DFT results

compound	symmetry	case	experiment	theory	remark	result
triclinic NaHAt	P-1	-	-	r2SCAN+rVV10	-	dNN(H–H) 0.75 Å; nearest-neighbour bond length d(Na–At) 3.23 Å
hexagonal ZrPtGa	P6_3/mmc	uniaxial strain ∥ [11-20]: +1.5%	-	SOGGA	without LO-TO splitting	maximum zone-center phonon frequency (no LO-TO splitting) 269 cm⁻¹
SiO2	C2221	interstitial Li, in the growth that favours it most	-	r2SCAN with HSE06 band edges	further charges may be stable	formation energy at the VBM for charge state +1 -3.99 eV; formation energy at the VBM for charge state 0 1.79 eV
LaIrAl	Pnma	-	-	DFT-r2SCAN	-	Im ε_inter at ħω = 3 eV 16; Im ε_inter at ħω = 5 eV 9.7
MoPt2-type WPt2(110) surface	-	-	-	RPBE	-	work function Φ 5.12 eV
AgIn5S8	F-43m	In vacancy, site 4c at 0.25 0.25 0.25, in the growth that favours it most	-	r2SCAN with HSE06 band edges	further charges may be stable	formation energy at the VBM for charge state +1 1.37 eV; formation energy at the VBM for charge state 0 2.21 eV; formation energy at the VBM for charge state -1 3.47 eV; formation energy at the VBM for charge state -2 3.59 eV; formation energy at the VBM for charge state -3 3.98 eV
orthorhombic Sc3CuSe	Cmcm	-	-	DFT-r2SCAN	-	net magnetic moment μ 0.00 μ_B/atom
tetragonal Mn2Au3Al(110) surface	P4mm	4.8 Å slab	-	optB88-vdW	-	work function Φ 4.76 eV
triclinic Co2MnO6	P-1	-	-	r2SCAN+U+rVV10	-	maximum integrated spin magnetization within an atomic sphere 2.61 Bohr magnetons
tetragonal lutetium disilicate (Lu2Si2O7)	P4_32_12	-	Lu2Si2O7 (C2/m): optical gap = 7.15 eV (10 K, exciton peak in synchrotron VUV luminescence excitation)	DFT-HSE06	-	computed minimum direct energy gap 7.14 eV; computed SOC-corrected band gap 7.02 eV
Cu(111) on top of HfO2(210) (polar orthorhombic hafnia type)	-	-	-	r2SCAN+rVV10	-	interlayer distance at the interface 1.82 Å
monoclinic Ca2InRuO6	C2/m	-	-	r2SCAN and HSE06	-	ωLO,max 774 cm⁻¹
orthorhombic caesium ferrate (Cs2FeO4)	Pnma	-	Curie-Weiss temperature = -25 K	r2SCAN+U	Some of its fitted couplings may be false, so none of these values can be relied on	Curie-Weiss temperature θCW -0.60 K
orthorhombic Ba4Ir	Cmmm	-	-	r2SCAN+rVV10	-	nearest-neighbour bond length d(Ba–Ir) 2.94 Å
hexagonal Sc5Si3(0001) surface	P6_3/mcm	-	-	DFT-r2SCAN	-	work function Φ 2.65 eV
monoclinic Nb10Mo(001) surface	C2/m	6.2 Å slab	-	DFT-PBEsol	-	work function Φ 3.71 eV
antifluorite rubidium(I) oxide	Fm-3m	-	volume = 25.52 Å³/atom (diffraction)	DFT-HSE06	-	average volume per atom 25.9 A^3/atom
orthorhombic Pd2AgAuZn	Cmcm	-	-	r2SCAN+SOC	-	computed energy band gap 0.00 eV
P2-type sodium cobalt oxide	-	-	-	DFT-r2SCAN	-	density ρ 5.07 g/cc; energy above the convex hull of competing phases 13 meV per atom; E_coh per atom 4.44 eV/atom
monoclinic HgSnZn2Te4	C2/m	-	-	BLYP	-	mean density of states in a window of roughly ±0.2 eV centred on EF 0.210 states/eV per atom
Mg3HgZnS5	R3m	-	-	DFT-HSE06	-	computed smallest direct gap 2.264 eV
CaCoB14	Imma	-	-	DFT-r2SCAN	-	average Ca Bader charge 1.44 e; average Co Bader charge 0.76 e; average B Bader charge -0.16 e
SrAgZnAl2	Imm2	-	-	DFT-r2SCAN	-	unscreened Drude plasma energy 5.64 eV; minimum unscreened ħω_p over polarizations 5.35 eV; lowest plasmon frequency 11.72 eV; plasmonic figure of merit −ε′/ε″ at 633 nm 0.48; fraction of incident sunlight absorbed by an opaque specimen 36 %; luminous transmittance of a 10 nm thick film 32 %
orthorhombic YSc3Se4	Cmmm	-	-	DFT-r2SCAN	-	yttrium 4d density of states at the Fermi energy per eV per yttrium atom 0.66; scandium 3d density of states at the Fermi energy per eV per scandium atom 1.12; selenium 4p density of states at the Fermi energy per eV per selenium atom 0.069